DFT results

We ran self-consistent phonons (a learned potential corrected by r2SCAN, on DFT's structure as the potential relaxed it when warm) on SrCu2GeS4 in P3221 and found that its volume at 300 K from SCPH with an r2SCAN-corrected machine-learned potential is 20.96 A^3/atom, its SCPH anharmonicity parameter σ at T = 300 K with an interatomic potential corrected to the r2SCAN level is 0.28 and its anharmonicity measure σ^A at 300 K without zero-point motion (SCPH, r2SCAN-corrected potential) is 0.27. In the lab, SrCu2GeS4 (P32) shows a volume of 20.81 Å³/atom (diffraction).